Computed values

- CaIrIn3 (space group Pnma, No. 62): DFT-r2SCAN plasma energy ħω_p 3.75 eV, rms electron group velocity at E_F 5.16 ×10⁵ m/s, figure of merit ρ_0λ 19.4 ×10⁻¹⁶ Ω m², minimum plasma energy ħω_p 2.84 eV, maximum Drude plasma frequency 4.77 eV, resistivity–mean free path product along the best axis 12.1 ×10⁻¹⁶ Ω m²
- cubic BaTiO3: DFT-PBEsol mean atomic volume 13 Å^3/atom [expt.: volume = 12.87 Å³/atom (diffraction)]
- Cs3Ti2Br9 (space group Cmc21): r2SCAN+U+rVV10 electron effective mass m_e* along the a direction 2.5 m_e, c-axis electron effective mass 5.5 m_e
- HfRhAuZn (space group I-4m2): DFT-r2SCAN 5d orbital population per Hf atom (occupied states) 3.3, occupied Hf 5d band center relative to the Fermi level -3.44 eV, 4d orbital population per Rh atom (occupied states) 8.5, occupied Rh 4d band center relative to the Fermi level -3.03 eV, 5d orbital population per Au atom (occupied states) 9.5, occupied Au 5d band center relative to the Fermi level -6.17 eV
- Ta2NiIrPt2Zn2 (space group C222, No. 21), -0.8% biaxial strain in the (001) plane: PBEsol+DMFT maximum PM-phase persistent d-shell moment 0.242 μB, max. d-shell μ_inst 1.013 μB, quasiparticle mass enhancement factor m*/m_b 1.248
- BaMo3Te3 (space group P63/m, No. 176): r2SCAN+rVV10 (remark: metallic, and in good metals electrons carry most of the heat) ratio of bulk modulus to shear modulus 1.71, longitudinal sound velocity 3.68 km s⁻¹, transverse wave speed c_T 2.11 km s⁻¹, Debye sound velocity v_D 2.35 km s⁻¹, Debye temperature 236 K, κ_ph,min 0.50 W/m·K
- HfGeO4 (space group P21212, No. 18): DFT-HSE06 calculated VBM–CBM gap 5.0 eV
- CdI2-type NiO2: DFT-HSE06 calculated E_g^dir 2.73 eV, calculated E_g (with SOC) 2.48 eV
- ordered Hf0.5Zr0.5O2 (space group Pc, No. 7), nearest-neighbor Mg_Hf–Si_Hf pair, an ordered alloy: DFT-HSE06 (remark: the host may rearrange around Mg_Hf–Si_Hf(+1); a lower state of Mg_Hf–Si_Hf(+1) may be missing; shallow levels aren't counted) highest stable charge state 1 e
- SmCoAsO (space group P4/nmm): DFT-r2SCAN ε_2 at 0.5 eV excluding the intraband (Drude) term 4.4, ε_2 at 0.75 eV excluding the intraband (Drude) term 2.4, ε_2 at 1 eV excluding the intraband (Drude) term 4.6, ε_2 at 1.25 eV excluding the intraband (Drude) term 5.9, ε_2 at 1.5 eV excluding the intraband (Drude) term 9.5, ε_2 at 2 eV excluding the intraband (Drude) term 9.5
- Ba3Te2S (space group Immm): r2SCAN+rVV10 electric field gradient (EFG) V_zz at tellurium nuclei 1.91 ×10²¹ V/m², Te quadrupolar asymmetry parameter η_Q 0.20, electric field gradient (EFG) V_zz at sulfur nuclei 1.40 ×10²¹ V/m², S quadrupolar asymmetry parameter η_Q 0.76, absolute value of eQV_zz/h at the sulfur nucleus 2.35 MHz, highest nuclear quadrupole resonance frequency of sulfur 1.28 MHz
- RuIr7 (space group Fm-3m, No. 225): PBEsol+SOC (remark: doubtful: it includes the strain energy of another functional's geometry) formation energy from the elements 0.0 eV per atom
- Sr2CuReN4 (space group P21/m, No. 11): DFT-r2SCAN d_NN(Re–N) 1.79 Å, d_NN(Cu–N) 1.94 Å, d_NN(Sr–N) 2.60 Å
- V3Ni6ZnGa2 (space group P-3m1, No. 164), double counting: fixed, bands: pbesol, kelvin: 600: PBEsol+DMFT at 600 K with a fixed double counting, paramagnetic energy gap from paramagnetic DMFT 0.0 eV, DMFT mass enhancement 1.46, DMFT Sommerfeld coefficient per mole of formula units 45.7 mJ/(mol K²), maximum persistent local magnetic moment along one axis in the paramagnetic state (DMFT) 0.49 μB, largest DMFT instantaneous on-site magnetic moment (z component) 1.97 μB
- P63/mmc K3Bi(10-10) on F-43m CdSe(110): r2SCAN+rVV10 work of separation per unit area 0.52 J/m2, smallest cross-interface atomic separation 2.92 Å
- Hf2Zr2VSe10 (space group C2/m, No. 12): PBEsol+DMFT maximum PM-phase persistent d-shell moment 1.380 μB, max. d-shell μ_inst 2.083 μB, quasiparticle mass enhancement factor m*/m_b 2.302